A (110)-oriented surface of CdZn₃Se₄ (space group P4̄3m) (Se termination above 2 Zn, from the bulk band edges) was studied in DFT-HSE06, where its surface ionization energy equals 6.34 eV.
Within DFT-r2SCAN, FeTe (space group P6₃/mmc) is found to have a net moment of 1.40 μB/atom.
Within r2SCAN + SOC, VAsO₄ (space group P2₁/c) is found to have a spin magnetisation of 0.34 T.
Heusler Pd₂HfSn was studied in r2SCAN, from the Fermi surface, where its mean plasma frequency equals 4.38 eV.
Y3NiAl3Ge2 (space group P-62m) was studied in DFT-r2SCAN (remark: without LO-TO splitting), where its top optical phonon equals 337 cm-1.
Within r2SCAN+U, PbMn2SnO8 (space group Cmmm) (at 300 K) is found to have a lattice thermal conductivity within one 100 nm grain (a) of 12 W/(m K), a lattice thermal conductivity within one 100 nm grain (b) of 7.2 W/(m K) and a lattice thermal conductivity within one 100 nm grain (c) of 17 W/(m K).
Within DFT-r2SCAN, Ba(O₂)₃ (space group C2/c) is found to have a largest spin moment within a sphere of 0.46 μB, a mean spin splitting in the top 1 eV of filled states of 0.028 eV, a mean spin splitting in the bottom 1 eV of empty states of 0.060 eV and a best other order less best altermagnet of 1.1 meV per magnetic atom.
3R-NbS₂ (space group R3m) was studied in r2SCAN+rVV10, where its shear modulus equals 31 GPa and its Young's modulus equals 78 GPa.
The inner-shell 1s electrons of F atoms in rutile MgF₂ (space group P4₂/mnm) (reference: LiF, in space group 225) was studied in DFT-r2SCAN, where its binding energy shift equals 0.50 eV, its initial state part of the shift equals 0.37 eV and its screening part of the shift equals 0.14 eV.
Li₂CaMgAl₂N₄ (space group Pc) was studied in an estimate of Ce³⁺'s light (PBEsol ΔSCF and a learned potential's force constants, scaled to measurement), where its estimated energy of Ce³⁺'s 5d-4f emission equals 1.98 eV.
Zn3BeSe4 (space group I-42m) (at 300 K) was studied in DFT-r2SCAN, where its cubic forces at classical thermal displacements percent of harmonic equals 20, its four phonon percent of heat carrying phonons scattering equals 13 and its tunnelling percent of conductivity equals 1.
Within DFT-r2SCAN, Sc₄Rh₃Cu (space group P4/mmm) (remark: metallic, and in good metals electrons carry most of the heat) is found to have a bulk over shear modulus of 2.26, a longitudinal sound speed of 5.53 km/s, a transverse sound speed of 2.92 km/s, a mean sound speed of 3.26 km/s, a Debye temperature of 380 K and a minimum lattice thermal conductivity of 0.97 W/(m K).
Within PET-OMAD-S (machine-learned potential), PtBiTe (space group Pmn2₁) (ε = +2.4% along [001], all other strain components zero) is found to have an energy relative to the unstrained cell of 5.739 meV/atom and a uniaxial stress, positive in tension of 2.910 GPa.
the interface of In₀.₂₅Ga₀.₇₅As with In₀.₀₆₂₅Al₀.₉₃₇₅As₀.₅Sb₀.₅, strained to InP (001) was studied in HSE06 + SOC, where its electron barrier from the first layer into the second equals 0.848 eV, its hole barrier from the first layer into the second equals 0.099 eV, its calculated first layer's gap equals 0.609 eV and its calculated second layer's gap equals 1.555 eV.
Within DFT-HSE06, Ti₂CSi MAX phase (+1.5% (0001) biaxial strain) is found to have a lowest optical phonon at the zone centre (negative if imaginary) of 121.1 cm⁻¹.
YbFe₂O₄ (space group R3̄m) was studied in PBE+U, where its net moment equals 0.06 μB/atom.
Within r2SCAN+U, Cu₃FeCmTi₃O₁₂ (space group R3̄) is found to have a volume of 10.3 Å³/atom.
B2 VRu (space group Pm3̄m) was studied in DFT-r2SCAN, where its rms displacement along one axis at 298 K (V) equals 0.078 Å and its rms displacement along one axis at 298 K (Ru) equals 0.076 Å.
Within DFT-r2SCAN, Hf3SiN (space group Cmcm) is found to have a plasma frequency of 3.50 eV, a rms Fermi velocity of 4.24 ×10⁵ m/s, a resistivity times mean free path of 18.4 ×10⁻¹⁶ Ω m², a lowest plasma frequency of 2.45 eV, a highest plasma frequency of 4.59 eV and a resistivity times mean free path along best axis of 11.2 ×10⁻¹⁶ Ω m².
Within DFT-HSE06, Cd₂ScPd₂ (space group C2/m) (remark: without LO-TO splitting) is found to have a top optical phonon of 215 cm-1.
Ti₂Mo₂C₃N (space group R3̄m) was studied in DFT-r2SCAN, where its density of states within about 0.2 eV of the Fermi level equals 0.309 states/eV per atom.
Within DFT-r2SCAN, HfZrN₂ (space group C2/m) is found to have a shortest distance from N to its first shell of neighbours of 2.217 Å and a longest distance from N to its first shell of neighbours of 2.333 Å.
Within DFT-HSE06, CsRb2HgH5 (space group I4/mcm) is found to have a calculated band gap of 3.84 eV.
CuScSnS3 (space group Cmc21) was studied in DFT-r2SCAN, where its quadrupole coupling size (Sc) equals 4.66 MHz, its highest NQR line (Sc) equals 0.997 MHz, its field gradient Vzz (Sn) equals -8.41 ×10²¹ V/m² and its field gradient's asymmetry (Sn) equals 0.02.
Within DFT-r2SCAN, Li₂MgSnSe₄ (space group P2/m) is found to have a volume of 21.0 Å³/atom.
GaAl2As3 (space group P3m1) was studied in PET-OMat-S (machine-learned potential), where its volume equals 23.6 Å³/atom.
amorphous Hf59Al41 oxide was studied in r2SCAN+rVV10 (remark: a learned potential made the glass; this method failed its lab check; its conductivities tend to be low), where its Allen-Feldman thermal conductivity (600 K) equals 1.11 W/(m K).
CaGe2Br6 (space group C2/m) was studied in DFT-HSE06, where its calculated band gap equals 3.30 eV.
Nb₄AlGeC₂ (space group P6̄m2) was studied in DFT-r2SCAN, where its mean interband ε2 from 800 to 2500 nm equals 36.
Within vdW-DF3-opt2, Sr2MgZnN (space group P4/mmm) is found to have a density of states within about 0.2 eV of the Fermi level of 0.673 states/eV per atom.
A (110)-oriented surface of Y₆In₂C (space group Fm3̄m) (a half layer of Y termination above Y₂In₂C) was studied in DFT-r2SCAN, where its work function equals 3.21 eV.
Within r2SCAN+rVV10 and r2SCAN, C₄H₅LiO₆ (space group P2₁) is found to have an elastic constant (C11) of 38.7 GPa, an elastic constant (C12) of 19.6 GPa, an elastic constant (C13) of 23.4 GPa, an elastic constant (C22) of 33.5 GPa, an elastic constant (C23) of 14.7 GPa and an elastic constant (C33) of 76.7 GPa.